Crystal; Space group; Case; Method; Calculated band gap [eV]; measured
MgZn₂BeO₄; I4̄2m; -; HSE06; 4.0; -
AlV₃O₉; C2/c; -; DD-r²SCANH; 5.1; -
ordered WTe₀.₅S₁.₅; P6̄m2; -; HSE06; 0.2; -
LaCu₄Ga; F4̄3m; -; r²SCAN; 0.1; -
osmium(IV) oxide; P4₂/mnm; -; optB88-vdW; 0.0; -
chalcopyrite MgSiN2; I-42d; -; r²SCAN; 4.0; MgSiN2 (wurtzite-type superstructure, orthorhombic, Pna21): band gap = 5.6 eV (powder, X-ray absorption and emission spectroscopy)
Pd3Co2In2; C2/m; +1.5% biaxial strain in the (100) plane; MVS; 0.0; -
ordered Cd₀.₄Zn₀.₆S₀.₈Te₀.₂; R3m; at the lattice parameters of Mg₂Zn₃S₄Te; HSE06; 0.6; -